First-principles data

- CaY2Au2AgIn3 (Amm2): DFT (r2SCAN) unit cell dimension a 3.891 angstrom, lattice constant b 13.61 angstrom, lattice parameter c 7.838 angstrom, crystallographic density Dx 8.515 g/cm³, avg. NN distance rNN 2.929 angstrom
- Pd2TeSeO6 (Cm): rVV10 unit cell dimension a 8.128 angstrom, lattice constant b 7.115 angstrom, lattice parameter c 6.468 angstrom, crystallographic density Dx 5.671 g/cm³, avg. NN distance rNN 1.883 angstrom, interaxial angle β in the conventional cell 126.2 deg
- Zr2FePd (P4/mmm): DFT (r2SCAN) unit cell dimension a 3.275 angstrom, lattice parameter c 6.553 angstrom, crystallographic density Dx 8.144 g/cm³, avg. NN distance rNN 2.810 angstrom, smallest interatomic separation 2.783 angstrom
- 2H-tungsten diselenide (P63/mmc), rhodium atom occupying a tungsten lattice site, 1 in 8: rVV10 unit cell dimension a 3.357 angstrom, lattice parameter c 13.15 angstrom, doped-site bond distance d_avg, averaged over the 6 nearest neighbours 2.609 angstrom, volumetric strain based on volume per atom 0.625 %
- 1T-hafnium diselenide (P-3m1), lanthanum atom occupying a hafnium lattice site, 1 in 9: r2SCAN+D3(BJ) unit cell dimension a 3.834 angstrom, lattice parameter c 6.091 angstrom, doped-site bond distance d_avg, averaged over the 6 nearest neighbours 2.919 angstrom, volumetric strain based on volume per atom 2.457 %
- Cr2Se3 (chromium(III) selenide) (P-31c), +3% biaxial strain in the (0001) plane: DFT (r2SCAN) unit cell dimension a 6.521 angstrom, lattice parameter c 11.51 angstrom, crystallographic density Dx 5.342 g/cm³, avg. NN distance rNN 2.554 angstrom, shortest Cr–X distance (X in the first shell) 2.549 angstrom, longest center-to-vertex distance in the Cr coordination polyhedron 2.582 angstrom [expt.: unstrained Cr2Se3 (M (monoclinic, I2/m), C2/m): density = 5.84 g/cm³ (X-ray density)]
- In3GaAs4 (P-4m2), +1.5% biaxial strain in the (110) plane: DFT (r2SCAN) unit cell dimension a 4.237 angstrom, lattice parameter c 12.21 angstrom, crystallographic density Dx 5.412 g/cm³, avg. NN distance rNN 2.595 angstrom, shortest As–X distance (X in the first shell) 2.516 angstrom, longest center-to-vertex distance in the As coordination polyhedron 2.648 angstrom
- BiCuOSe (P4/nmm): rev-vdW-DF2 unit cell dimension a 3.934 angstrom, lattice parameter c 9.018 angstrom [expt.: a = 3.927, c = 8.926 Å (powder XRD)]
- FeCo5Au2N2 (I4/mmm): DFT (r2SCAN) unit cell dimension a 5.417 angstrom, lattice parameter c 7.703 angstrom, crystallographic density Dx 11.35 g/cm³, avg. NN distance rNN 2.076 angstrom
- β-tellurium dioxide (Pbca), at 2 GPa: HSE06+D3 unit cell dimension a 5.292 angstrom, lattice constant b 5.582 angstrom, lattice parameter c 11.98 angstrom, crystallographic density Dx 5.991 g/cm³, avg. NN distance rNN 1.897 angstrom, shortest Te–X distance (X in the first shell) 1.892 angstrom [expt.: TeO2 (Pbca): a = 5.464, b = 5.607, c = 12.035 Å (diffraction, on the paper's own axes); TeO2 (tellurite, Pbca) at ambient pressure: density = 5.9 g/cm³ (specific gravity of mineral)]
- In8P3Sb5 (Cm), zinc atom occupying an indium lattice site (site 5 of 8), 1 in 24: DFT (r2SCAN) unit cell dimension a 7.671 angstrom, lattice constant b 4.432 angstrom, lattice parameter c 29.41 angstrom, doped-site bond distance d_avg, averaged over the 4 nearest neighbours 2.612 angstrom, volumetric strain based on volume per atom -1.268 %
- cubic perovskite barium iridate: PBE0 unit cell dimension a 4.007 angstrom [expt.: a = 4.101 Å (diffraction)]
- Rh2Si (Pnma): SCAN unit cell dimension a 5.399 angstrom, lattice constant b 3.901 angstrom, lattice parameter c 7.356 angstrom [expt.: a = 5.41, b = 3.93, c = 7.38 Å (X-ray diffraction, on the paper's own axes)]
- Ga4AsPSb2 (I-4): hybrid DFT (HSE06) unit cell dimension a 5.859 angstrom, lattice parameter c 11.65 angstrom, crystallographic density Dx 5.216 g/cm³, avg. NN distance rNN 2.465 angstrom, shortest Ga–X distance (X in the first shell) 2.394 angstrom, longest center-to-vertex distance in the Ga coordination polyhedron 2.647 angstrom
- Mg2ZnO3 (Pmmm): DFT (r2SCAN) unit cell dimension a 2.990 angstrom, lattice constant b 4.221 angstrom, lattice parameter c 8.963 angstrom, crystallographic density Dx 4.756 g/cm³, avg. NN distance rNN 2.104 angstrom
- Pb2V2O5(SeO3)2 (P-1): PBE0 unit cell dimension a 6.919 angstrom, lattice constant b 7.227 angstrom, lattice parameter c 9.950 angstrom, α 97.27 deg, lattice parameter β 93.65 deg, γ 95.79 deg
- Magnéli phase V5O9: optB86b-vdW unit cell dimension a 5.464 angstrom, lattice constant b 7.009 angstrom, lattice parameter c 8.353 angstrom, α 69.20 deg, lattice parameter β 75.22 deg, γ 70.88 deg [expt.: a = 5.467, b = 7.007 Å (X-ray diffraction, on the paper's own axes)]
- V4InAlC2 (P-6m2): DFT (r2SCAN) unit cell dimension a 2.951 angstrom, lattice parameter c 13.33 angstrom, crystallographic density Dx 6.108 g/cm³, avg. NN distance rNN 2.219 angstrom, shortest C–X distance (X in the first shell) 2.015 angstrom, longest center-to-vertex distance in the C coordination polyhedron 2.028 angstrom
- Ba2ZnV2O8 (P21/c): rev-vdW-DF2 unit cell dimension a 7.890 angstrom, lattice constant b 16.143 angstrom, lattice parameter c 6.178 angstrom, lattice parameter β 90.40 deg
- NOCl (nitrosyl chloride) (P21/c): rVV10 unit cell dimension a 6.188 angstrom, lattice constant b 5.952 angstrom, lattice parameter c 8.186 angstrom, crystallographic density Dx 1.887 g/cm³, avg. NN distance rNN 1.559 angstrom, interaxial angle β in the conventional cell 130.1 deg
- cubic boron phosphide: revPBE+D3 unit cell dimension a 4.485 angstrom [expt.: a = 4.538 Å]
- Ag6GaSn (P4/mmm): DFT (r2SCAN) unit cell dimension a 4.178 angstrom, lattice parameter c 8.195 angstrom
- Sr2Zn4AlSn3 (C222), Ga substituting for Zn (site 2 of 3), 1 in 12: DFT (r2SCAN) unit cell dimension a 6.390 angstrom, lattice constant b 6.423 angstrom, lattice parameter c 11.38 angstrom, doped-site bond distance d_avg, averaged over the 4 nearest neighbours 2.760 angstrom, volumetric strain based on volume per atom 0.762 %
- Ca3Au4Sn (R-3m): DFT (r2SCAN) unit cell dimension a 5.027 angstrom, lattice parameter c 24.77 angstrom
- KICl2 (C2/c): DFT (r2SCAN) unit cell dimension a 14.25 angstrom, lattice constant b 4.859 angstrom, lattice parameter c 9.024 angstrom, crystallographic density Dx 2.598 g/cm³, avg. NN distance rNN 2.720 angstrom, interaxial angle β in the conventional cell 104.2 deg
- Fr2CuAgO4 (Amm2), +2% uniaxial strain along [100]: hybrid DFT (HSE06) unit cell dimension a 5.816 angstrom, lattice constant b 5.493 angstrom, lattice parameter c 12.42 angstrom, crystallographic density Dx 5.703 g/cm³, avg. NN distance rNN 2.147 angstrom, shortest O–X distance (X in the first shell) 1.832 angstrom
- C2N2O6S2 (C2/c), at 3 GPa: r2SCAN+D3(BJ) unit cell dimension a 6.478 angstrom, lattice constant b 7.513 angstrom, lattice parameter c 11.13 angstrom, crystallographic density Dx 2.610 g/cm³, avg. NN distance rNN 1.349 angstrom, shortest N–X distance (X in the first shell) 1.278 angstrom
- ZrCuSiAs-type LaZnAsO: hybrid DFT (HSE06) unit cell dimension a 4.095 angstrom, lattice parameter c 9.131 angstrom, crystallographic density Dx 6.404 g/cm³, avg. NN distance rNN 2.472 angstrom [expt.: a = 4.1, c = 9.07 Å]
- Ta3NbRu4 (I4/mmm), -1.6% uniaxial strain along [110]: DFT (r2SCAN) unit cell dimension a 4.282 angstrom, lattice parameter c 13.74 angstrom, crystallographic density Dx 13.71 g/cm³, avg. NN distance rNN 2.708 angstrom, shortest Ta–X distance (X in the first shell) 2.672 angstrom, longest center-to-vertex distance in the Ta coordination polyhedron 3.431 angstrom
- Ga4Al2P3Sb3 (P3m1): DFT (r2SCAN) unit cell dimension a 4.104 angstrom, lattice parameter c 20.20 angstrom
- BaSn5 (P6/mmm): DFT (r2SCAN) unit cell dimension a 5.395 angstrom, lattice parameter c 7.233 angstrom [expt.: a = 5.368, c = 7.097 Å (hexagonal, AlB2-derived variant, 300 K, powder x-ray diffraction with Si internal standard)]
- ZrSe2O6 (P-3m1): r2SCAN+D3(BJ) unit cell dimension a 5.560 angstrom, lattice parameter c 5.284 angstrom, crystallographic density Dx 4.051 g/cm³, avg. NN distance rNN 1.733 angstrom [expt.: ZrSe2O6 (phase not stated): density = 4.3 g/cm³]